Simulation summary

Task: estimate the HSE06 + spin-orbit coupling result for SrCaZnSbAs in Cmc2₁.
Answer: intrinsic carrier concentration n_i at T = 600 K 5.4e+15 per cm³ and intrinsic carrier concentration n_i at T = 900 K 1.7e+17 per cm³

Task: estimate the r2SCAN result for the iron iridium arsenide FeIrAs₆ in C2/m.
Answer: density of states at the Fermi level with spin-orbit coupling 0.03 per eV per atom

Q: What does r2SCAN give for Li₄P₄O₈N₄H₄·4H₂O in P1̄?
A: The static ε_r is 4.4.

Q: What does r2SCAN give for MgZrFe₄ intermetallic in F4̄3m?
A: The magnetic moment per atom is 1.33 μB per atom.

Q: What does r2SCAN give for Cu₂GaAlOSe₃ in P1?
A: The atomic volume is 18.6 Å3/atom.

Task: estimate the r2SCAN result for Ca₅In intermetallic in P4/mmm.
Answer: CIE L* 87, redness (a*) -3, b* (CIELAB color) 19 and chroma C* 19

Q: What does r2SCAN+rVV10 with HSE06 band edges give for Moᵢ in copper molybdenum selenide Cu₂MoSe₄ in P4̄2m?
A: The ZPL for capture of a valence-band hole (initial charge state 0) is 0.82 eV, the relaxation energy for hole capture in charge state 0 is 0.10 eV, the ⟨ħω⟩ (h⁺ capture, initial q = 0) is 22 meV, the lower bound on the Huang–Rhys factor S for hole capture in charge state 0 is 4.6, the ΔE_b (classical, nonradiative hole capture, q = 0) is 1.31 eV and the photoluminescence peak energy for radiative recombination of a valence-band hole with the defect in charge state 0 is 0.72 eV.

Q: What does r2SCAN give for the magnesium tin fluoride MgSnF₄ in Cmc2₁?
A: The ΔE_hull is 34 meV per atom, the cohesive energy per atom is 4.50 eV/atom, the theoretical density is 4.35 g/cm3 and the spin-orbit-corrected formation energy per atom is -3.081 eV/atom.

Q: What does r2SCAN+rVV10 give for the bismuth tin sulfide Bi₂SnS₄ in C2/m?
A: The EFG V_zz (Bi) is 7.05 ×10²¹ V/m², the Bi quadrupolar asymmetry parameter η_Q is 0.17, the absolute value of eQV_zz/h at the bismuth nucleus is 72.0 MHz, the Bi NQR frequency ν_NQR (highest line) is 12.0 MHz, the EFG V_zz (Sn) is 4.70 ×10²¹ V/m² and the Sn quadrupolar asymmetry parameter η_Q is 0.59.

Q: What does HSE06 give for conduction-band electrons in Ho₂O₂Se in P3̄m1?
A: The Seebeck coefficient S at T = 300 K and doping concentration 1e+18 cm⁻³ is -502 uV/K, the Seebeck coefficient S at T = 300 K and doping concentration 1e+19 cm⁻³ is -307 uV/K, the Seebeck coefficient S at T = 300 K and doping concentration 1e+20 cm⁻³ is -135 uV/K and the Seebeck coefficient S at T = 300 K and doping concentration 1e+21 cm⁻³ is -36 uV/K.

Task: estimate the r2SCAN result for L12 PdCu₃.
Answer: slope of ω(P) for the highest-energy phonon 3.5 cm-1/GPa, Gruneisen parameter of the highest phonon mode 2.41, minimum Grüneisen coefficient of vibrational modes with wavenumbers of at least 50 cm-1 2.1 and K_0 169 GPa

Task: estimate the r2SCAN result for Ti₂WIn intermetallic in P4/mmm.
Answer: EFG V_zz (Ti) 0.60 ×10²¹ V/m², Ti quadrupolar asymmetry parameter η_Q 0.00, absolute value of eQV_zz/h at the titanium nucleus 3.56 MHz, Ti NQR frequency ν_NQR (highest line) 0.762 MHz, EFG V_zz (W) 26.9 ×10²¹ V/m² and W quadrupolar asymmetry parameter η_Q 0.00

Q: What does r2SCAN+rVV10 give for a La(0001) [P6₃/mmc]/La₄Ti₃O₁₂(0001) [R3̄] stack?
A: The minimum interfacial distance is 2.43 Å and the dipole-induced potential shift at the interface is 1.42 eV.

Q: What does r2SCAN give for Mg₄Rh₂PdAu intermetallic in R3̄m?
A: The real part ε_1 of the complex permittivity for 633 nm light is -8.0 and the imaginary part of the relative permittivity at 633 nm is 16.

Experiment gives unstrained KNbO3 (P4mm) a volume of 12.98 Å³/atom (diffraction).
Q: What does PET-OMat-S (machine-learned potential) give for rhombohedral KNbO3 in R3m (+2% biaxial strain in the (11-20) plane)?
A: The atomic volume is 14.1 Å3/atom.

Task: estimate the r2SCAN result for MgCoGa₅ intermetallic in P4/mmm.
Answer: volume-normalised absorption cross-section of a small spherical particle in water over 400–700 nm 8.5 μm²/μm³ and volume-normalised absorption cross-section of a small spherical particle in water over 700–1350 nm 3.0 μm²/μm³

Q: What does PBEsol give for GaAl4N5 in I-4 (remark: doubtful)?
A: The reciprocal of the direction-averaged inverse hole effective mass is 0.613 m_0.

Task: estimate the r2SCAN result for the (210) surface of GaAl3N4 in P-43m (ending in Ga (out of GaAl) over half a plane of N, half a plane of Al and 2 N and, on the other side, ending in half a plane of Al over half a plane of N, Al (out of GaAl) and 2 N).
Answer: γ_avg 3.31 J m-2, offset of occupied surface levels above the VB edge 0.84 eV, offset of the empty surface band minimum below the bulk CBM 2.01 eV and average isotropic surface stress (positive = tensile) -1.2 N/m

Task: estimate the HSE06 result for the sodium neptunium molybdenum oxide Na₂NpMoO₆ in P2₁/c.
Answer: calculated smallest direct gap 1.71 eV

Task: estimate the r2SCAN+rVV10 result for Ho(OH)₂Cl in P2₁/m.
Answer: Ho a-axis RMS displacement at 298 K 0.075 Å, rms displacement u_rms of Ho along [010] at T = 298 K 0.065 Å, rms thermal displacement of Ho atoms parallel to c at 298 K 0.089 Å, O a-axis RMS displacement at 298 K 0.085 Å, rms displacement u_rms of O along [010] at T = 298 K 0.088 Å and rms thermal displacement of O atoms parallel to c at 298 K 0.089 Å

Q: What does r2SCAN give for Y₂RuSn intermetallic in P4/mmm?
A: The bulk modulus K is 80 GPa.

Task: estimate the r2SCAN result for LaCo₂Al₁₀ intermetallic in Cmcm.
Answer: real part ε_1 of the complex permittivity for 633 nm light 0.04 and imaginary part of the relative permittivity at 633 nm 35

Task: estimate the r2SCAN+rVV10 result for amorphous Si₇.₅Zr₆.₁Zn₂Te₁₈.₄O₆₆ (remark: a learned potential made the glass).
Answer: k_min(300 K) in the Cahill-Pohl model 0.67 W/m-K, Cahill-Pohl minimum thermal conductivity at high temperature 0.71 W/m-K, P-wave velocity V_P 3.62 km s⁻¹ and shear-wave velocity V_S 2.07 km s⁻¹

Q: What does r2SCAN+rVV10 give for platinum diselenide in R3̄m (T = 300 K)?
A: The 50% thermal conductivity accumulation frequency is 62 cm⁻¹ and the 90% thermal conductivity accumulation frequency is 114 cm⁻¹.

Experiment gives K2NbF7 (P21/c) a density of 3.21 g/cm³ (monoclinic).
Task: estimate the r2SCAN result for potassium heptafluoroniobate in P2₁/c.
Answer: ΔE_hull 0.0 meV per atom, cohesive energy per atom 4.81 eV/atom and theoretical density 3.25 g/cm3

Q: What does r2SCAN+rVV10 give for a ZrO₂(100) [P4₂/nmc]/Sc₂S₃(001) [Fddd] stack?
A: The W_sep is 1.53 J m-2, the minimum interfacial distance is 1.94 Å and the dipole-induced potential shift at the interface is -0.95 eV.

Task: estimate the r2SCAN result for a random alloy of BaZr0.905Ti0.095O3 in Pm-3m.
Answer: mixing enthalpy ΔH_mix 2.2 meV per atom, interaction parameter Ω 0.127 eV per shared site, theoretical density 6.17 g/cm3 and V/V_Vegard − 1 0.0 %

Q: What does r2SCAN0 give for GaSiO₃ in P3̄1m?
A: The formation energy per atom is -2.54 eV/atom.

Task: estimate the PBEsol result for the francium bismuth antimonide Fr₉Bi₂Sb in Immm ((010) plane strained biaxially by -1.5%).
Answer: calculated VBM–CBM gap 0.00 eV

Task: estimate the r2SCAN+rVV10 result for Li₂Ba₂SbP in P6̄m2.
Answer: atomic volume 28.5 Å3/atom

As measured, LaVO3 (Pnma) has a Debye temperature of 235 K.
Task: estimate the PET-OMat-S (machine-learned potential) result for LaVO3 in Imma.
Answer: modulus of rigidity (Hill average) 42.48 GPa, Young's modulus E in the Hill approximation 117.5 GPa, Poisson's ratio (Voigt–Reuss–Hill average) 0.383, polycrystalline longitudinal sound velocity 5.979 km s⁻¹, S-wave velocity of the polycrystalline material 2.601 km s⁻¹ and Debye temperature Θ_D from the average sound velocity 376.1 K

Q: What does r2SCAN give for the (010) surface of lanthanum platinum aluminum silicide La₂Pt₃Al₄Si₂ in Cmmm (outermost layer a half layer of La, subsurface Pt)?
A: The WF is 2.04 eV.